DFT results

Formula; Space group; System; Theory; Volume [Å³ per atom]; experimental value
rhombohedral Ga₂SeS; R3m; +1% [11̄00] uniaxial strain; SevenNet-l3i5+D3(BJ) (machine-learned potential); 23.1; -
AgFeSnSe4; Imma; -; GGA-PBEsol; 22.0; -
cubic ScHf₃N₄; Pm3̄m; -; r²SCAN; 11.5; -
La2PtRhP2; P-6m2; -; SevenNet-l3i5 (machine-learned potential); 21.1; -
tetragonal SrFeZnGeAs; P4/nmm; -; r²SCAN; 20.6; -
triclinic C₂₆H₃₆Cd₂N₂S₆; P1̄; -; r2SCAN+rVV10; 11.0; -
rhombohedral NdSb₅O₁₂; R3̄m; -; r²SCAN; 13.9; -
Zn3FeInO6; R3m; -; r2SCAN+U; 11.9; -
tetragonal AgHg₂InSe₄; I4̄2m; biaxially strained by -1% in the (001) plane; HSE; 28.7; -
hexagonal Ni₂GaAl; P6₃/mmc; -; vdW-DF2; 14.0; -
tetragonal Li₂RaSe₂; I4/mmm; -; r²SCAN; 24.2; -
triclinic C₈H₁₀N₄O₄; P1̄; -; r2SCAN+rVV10; 8.8; -
rhombohedral La₂Ir₃Si; R3̄m; -; r²SCAN; 18.7; -
MnPt12Ga3; P4/mmm; -; r²SCAN; 14.9; -
monoclinic LaY₂Cu₃O₆; C2/m; -; r²SCAN; 16.2; -
triclinic C₂₂H₂₀Br₂N₄O₆S₂; P1̄; -; r2SCAN+rVV10; 10.5; -
6H-BaFeO3; P63/mmc; -; r²SCAN; 12.5; BaFeO3 (R3m): volume = 13.08 Å³/atom (293 K, diffraction)
cubic MgTaRhIr; F4̄3m; -; r²SCAN; 15.4; -
tetragonal SrAgTeBr; P4/nmm; -; TPSS; 28.4; -
monoclinic C₅H₃Br₂HgI₂N; C2/c; -; r2SCAN+rVV10; 19.9; volume = 20.76 Å³/atom (293 K, diffraction)
Mn2Fe3Ti(PO4)6; P1; -; r2SCAN+U; 12.2; -
Mn2Cm2O7; Fd-3m; -; r2SCAN+U; 11.8; -
orthorhombic Au₂PdAl; Fmmm; -; r²SCAN; 16.0; -
hexagonal NbCo₃; P6₃mc; -; r2SCAN0; 13.3; -
monoclinic MnV₅O₁₂; Pm; -; r2SCAN+U; 9.8; -
orthorhombic Y₄AgAl₃; Pmm2; -; PET-OMat-S (machine-learned potential); 24.7; -
trigonal Y₂AlF₉; P3̄m1; -; r²SCAN; 17.2; -
TiNbVW; F-43m; at 6 GPa; HSE; 15.3; -
tetragonal SrAuLiSi₂; I4̄m2; -; PET-OMAD-S (machine-learned potential); 18.9; -
cubic MgRhPdCu; F4̄3m; -; r²SCAN; 13.9; -
triclinic C₄H₅BrAtN₃; P1̄; -; HSE06+D3; 14.7; -
orthorhombic BaEu₂ZnO₅; Pnma; -; LDA; 13.7; volume = 14.48 Å³/atom (diffraction)